Calculated properties

TaF₅ (space group Cc); r2SCAN+rVV10; energy above hull 69 meV/atom; cohesive energy 5.55 eV/atom; density 5.81 g/cm³; formation energy with spin-orbit coupling -3.416 eV/atom; vs expt.: TaF5 (C2/m): formation enthalpy -1903 kJ/mol (at 298 K); TaF5 (monoclinic, C2/m): density 5.19 g/cm³ (calculated from X-ray cell)